First-principles data

Measurements on undoped As2S3 (monoclinic, P21/c) find a band gap of 2.6 eV. At the r2SCAN+D3(BJ)-ATM level, the point defect Bi_{As} (site 2 of 2) in orpiment (arsenious sulfide) (P21/c, No. 14) (1 out of 16) shows a computed widest gap near the Fermi level of 1.992 eV and a computed gap between filled and empty levels of 1.992 eV.
According to r2SCAN+D3(BJ), a neutral Sn interstitial in BaSn2O3 (Pnna) (24-atom cell) has a computed widest gap near the Fermi level of 0.759 eV and a computed gap between filled and empty levels of 0.759 eV.
At the GGA-PBEsol level, Cr substituting for Cu in delafossite LaCuO2 (R-3m) (1 in 8) (remark: doubtful) shows a computed widest gap near the Fermi level of 0.614 eV.
According to AM05, Re substituting for In in orthorhombic LaInO3 (Pnma) (25% Re) has a computed widest gap near the Fermi level of 2.087 eV and a computed gap between filled and empty levels of 0.234 eV.
When undoped Bi3SbO7 (P-1) is measured, the band gap is 2.71 eV (powder, UV-vis diffuse reflectance). According to GGA-PBEsol, the point defect Mg_{Bi} (6-fold site) in Bi3SbO7 (P-1, No. 2) (1 out of 12) has a computed widest gap near the Fermi level of 2.195 eV and a computed gap between filled and empty levels of 0.000 eV.
Measurements on undoped MgTiO3 (geikielite, R-3) find a band gap of 3.7 eV. According to DD-r2SCANH, Hf substituting for Mg in geikielite (MgTiO3) (R-3) (1 in 8) has a computed widest gap near the Fermi level of 4.259 eV, a computed gap between filled and empty levels of 1.004 eV, a net spin moment of the cell of 2 μB and a largest spin moment on one atom of 0.316 μB.
At the AM05 level, BaSr3Sb2O (I4mm, No. 107) shows a computed widest gap near the Fermi level of 0.765 eV and a computed gap between filled and empty levels of 0.765 eV.
Experiment gives undoped ZnS0.5Te0.5 (alloy) a band gap of 2.36 eV. According to HSE, Sb substituting for S (site 1 of 2) in Zn2STe (R3m) (1 in 8) has a computed widest gap near the Fermi level of 1.375 eV and a computed gap between filled and empty levels of 0.000 eV.